DFT-PBEsol gives CeTe3 [Cmcm] an a of 4.357 Å, a b of 25.209 Å and a cell length c of 4.356 Å. In experiments on it, b = 26.02 Å (single crystal, X-ray diffraction, on the paper's own axes). r²SCAN+D3(BJ) predicts that Hf2TiSe6 [R-3, #148] (-3% (0001) biaxial strain) has an a of 6.196 Å, a cell length c of 18.69 Å, a D_calc of 7.045 g/cm^3, an average nearest-neighbor distance of 2.574 Å, a d_min(Ti–first shell) of 2.558 Å and a first-shell Ti bond distance (max.) of 2.558 Å. DFT-r2SCAN gives PbSi3CGe3 [Amm2, #38] (+1.5% (010) biaxial strain) an a of 3.734 Å, a b of 8.197 Å, a cell length c of 10.24 Å, a D_calc of 5.522 g/cm^3, an average nearest-neighbor distance of 2.252 Å and a d_min(Si–first shell) of 1.947 Å. DFT-r2SCAN predicts that Cu3ZnAl2 [Imma, #74] (-2.4% (001) biaxial strain) has an a of 4.033 Å, a b of 5.808 Å, a cell length c of 12.60 Å, a D_calc of 6.979 g/cm^3, an average nearest-neighbor distance of 2.481 Å and a d_min(Zn–first shell) of 2.498 Å. DFT-r2SCAN gives KTl3F4 [Pm, #6] an a of 5.505 Å, a b of 5.190 Å, a cell length c of 5.931 Å, a D_calc of 7.139 g/cm^3, an average nearest-neighbor distance of 2.465 Å and an interaxial angle β in the conventional cell of 91.83 degrees. DFT-r2SCAN predicts that MnGaGe [Fmmm, #69] has an a of 5.667 Å, a b of 5.670 Å, a cell length c of 11.76 Å, a D_calc of 6.935 g/cm^3, an average nearest-neighbor distance of 2.528 Å and a mean bond length at the Ga site for 9-fold coordination of 2.710 Å. DFT-r2SCAN predicts that Au on the Zn site (Au_Zn) in Mg2Cu3Zn [P63/mmc, #194] (1 in every 6 substituted) has an a of 5.016 Å, a cell length c of 8.007 Å, an average bond length at the dopant site (6 nearest neighbors) of 2.577 Å and a ΔV_atom/V_atom of 0.983 %. DFT-r2SCAN gives Mg on the In site (Mg_In) (site 2 of 2) in Sc12ZnIn3 [P4/mmm, #123] (1 in every 6 substituted) an a of 4.505 Å, a cell length c of 17.97 Å, an average bond length at the dopant site (12 nearest neighbors) of 3.215 Å and a ΔV_atom/V_atom of 0.538 %. DFT-r2SCAN gives ordered InP0.75Sb0.25 [Pmm2, #25] an a of 4.285 Å, a b of 8.587 Å and a cell length c of 6.059 Å. DFT-r2SCAN gives BaAu [Pnma, #62] an a of 8.354 Å, a b of 4.995 Å, a cell length c of 6.409 Å, a D_calc of 8.303 g/cm^3, an average nearest-neighbor distance of 3.265 Å and a shortest interatomic distance involving Au of 3.130 Å. Experiment gives BaAu (Pnma) a = 8.331, b = 4.931, c = 6.393 Å (diffraction, on the paper's own axes). HSE06+D3 gives β-O [R-3m] (at 1.5 GPa) (remark: doubtful: the pseudopotential, basis or grid may have caused an error) an a of 3.201 Å, a cell length c of 10.65 Å, a D_calc of 1.687 g/cm^3 and a relative volume change of -17.62 %. Measurements on O2 (β, R-3m) at ambient pressure find a = 3.307, c = 11.256 Å and a density of 1.495 g/cm³ (crystallographic). DFT-PBE predicts that Cr3Si [Pm-3n] has an a of 4.513 Å. Experiment gives it a = 4.56 Å (cubic). AM05 predicts that chalcopyrite CdSiAs2 [I-42d, #122] has an a of 5.883 Å and a cell length c of 10.978 Å. Experiment gives CdSiAs2 (I-42d) a = 5.884, c = 10.882 Å (chalcopyrite, 298 K). DFT-r2SCAN predicts that Mn on the Ta site (Mn_Ta) (site 2 of 3) in Ta5Rh [P4/mmm, #123] (1 in every 20 substituted) has an a of 3.245 Å, a cell length c of 9.750 Å, an average bond length at the dopant site (14 nearest neighbors) of 2.973 Å and a ΔV_atom/V_atom of -0.743 %. HSE06+D3 predicts that In3GaTe2Se2 [R3m] (-1.2% biaxial strain in the (0001) plane) has an a of 4.063 Å, a cell length c of 52.68 Å, a D_calc of 5.473 g/cm^3, an average nearest-neighbor distance of 2.688 Å, a d_min(Ga–first shell) of 2.560 Å and a first-shell Ga bond distance (max.) of 2.631 Å. DFT-r2SCAN gives C4H7I2NS2 [Cc, #9] (uniaxial strain ε = +2.4% along [010]) an a of 16.13 Å, a b of 6.133 Å, a D_calc of 2.509 g/cm^3, an average nearest-neighbor distance of 1.410 Å, a d_min(N–first shell) of 1.321 Å and a first-shell N bond distance (max.) of 1.463 Å. Measurements on C4H7I2NS2 (Cc) find a = 16.121, b = 5.95, c = 13.105 Å (293 K, X-ray diffraction, on the paper's own axes). DFT-r2SCAN gives Sc3InN4 [Pmmm] (-2.4% biaxial strain in the (010) plane) an a of 3.147 Å, a b of 4.638 Å, a cell length c of 6.263 Å, a D_calc of 5.554 g/cm^3, an average nearest-neighbor distance of 2.209 Å and a d_min(Sc–first shell) of 2.180 Å. DFT-HSE06 gives scheelite-type LuVO4 [I41/a, #88] (-0.8% (001) biaxial strain) an a of 4.942 Å, a cell length c of 11.16 Å, a D_calc of 7.066 g/cm^3, an average nearest-neighbor distance of 1.809 Å, a d_min(Lu–first shell) of 2.300 Å and a first-shell Lu bond distance (max.) of 2.364 Å. Measurements on LuVO4 (zircon-type, I41/amd) find a density of 6.266 g/cm³ (single crystal, 296 K, X-ray density, single-crystal X-ray diffraction). DFT-r2SCAN predicts that Ba2NF [R-3m] (at 8 GPa) has an a of 3.870 Å, a cell length c of 18.89 Å, a D_calc of 6.255 g/cm^3, an average nearest-neighbor distance of 2.707 Å, a d_min(F–first shell) of 2.790 Å and a first-shell F bond distance (max.) of 2.790 Å. DFT-r2SCAN predicts that Ba5Bi4 [Cmce, #64] (pressure: 1 GPa) has an a of 17.95 Å, a b of 9.163 Å, a cell length c of 9.204 Å, a D_calc of 6.679 g/cm^3, an average nearest-neighbor distance of 3.427 Å and a d_min(Bi–first shell) of 3.061 Å. DFT-PBE predicts that α-TeO2 [P41212] has an a of 4.988 Å and a cell length c of 7.646 Å. In the lab, it shows a = 4.79 Å (α (paratellurite), single crystal). DFT-r2SCAN gives LaAu2Si2 [I4/mmm, #139] an a of 4.371 Å, a cell length c of 10.25 Å, a D_calc of 9.989 g/cm^3 and an average nearest-neighbor distance of 2.641 Å. Measurements on LaAu2Si2 (I4/mmm) find a = 4.337, c = 10.18 Å (diffraction). DFT-r2SCAN gives Y2RhSi2 [C2/m, #12] an a of 10.57 Å, a b of 4.208 Å, a cell length c of 10.07 Å, a D_calc of 5.692 g/cm^3, an average nearest-neighbor distance of 2.644 Å and an interaxial angle β in the conventional cell of 118.7 degrees. DFT-r2SCAN predicts that ThO2 [Fm-3m, #225] has an a of 5.602 Å, a D_calc of 9.973 g/cm^3, an average nearest-neighbor distance of 2.426 Å, a d_min(Th–first shell) of 2.426 Å and a first-shell Th bond distance (max.) of 2.426 Å. In the lab, ThO2 (Fm-3m) shows a = 5.597 Å (cubic) and a density of 10.03 g/cm³ (given as specific gravity). DFT-r2SCAN gives GaAl5P3As3 [Pm, #6] an a of 6.820 Å, a b of 3.941 Å and a cell length c of 9.650 Å. revTPSS gives Cs2Ba3(P2O7)2 [P212121, #19] an a of 9.017 Å, a b of 9.752 Å and a cell length c of 18.869 Å. In the lab, it shows a = 9.017, b = 9.606, c = 18.689 Å (296 K, diffraction, on the paper's own axes). DFT-r2SCAN predicts that ordered HgS0.5Se0.5 [R3m, #160] (R3m configuration, 25% heteroatomic pairs) has an a of 4.287 Å, a cell length c of 42.07 Å, a D_calc of 7.623 g/cm^3 and an average nearest-neighbor distance of 2.608 Å. RPBE predicts that Ca2AlTaO6 [P21/c] has an a of 5.452 Å, a b of 5.521 Å, a cell length c of 9.462 Å and an interaxial angle β of 125.07 degrees. B3LYP gives body-centered cubic Ba an a of 5.154 Å. In experiments on it, a = 5.02 Å (bcc). HSEsol gives calcite-type NiCO3 an a of 4.557 Å and a cell length c of 14.514 Å. As measured, it has a = 4.598, c = 14.723 Å (calcite type, 299 K, X-ray diffraction). DFT-r2SCAN gives SrNbO3 [Imma, #74] an a of 5.695 Å, a b of 8.043 Å, a cell length c of 5.719 Å, a D_calc of 5.795 g/cm^3 and an average nearest-neighbor distance of 2.146 Å. HSE06+D3 predicts that α-nitrogen (N) (pressure: 2 GPa) has an a of 5.135 Å, a D_calc of 1.375 g/cm^3, an average nearest-neighbor distance of 1.101 Å, a d_min(N–first shell) of 1.101 Å, a first-shell N bond distance (max.) of 1.101 Å and a relative volume change of -20.64 %. As measured, N2 (cubic, molecular centres on fcc lattice, Pa-3) has a = 5.67 Å (20 K). As measured, N2 (face-centred cubic, Pa-3) at ambient pressure has a density of 1.026 g/cm³ (single crystal).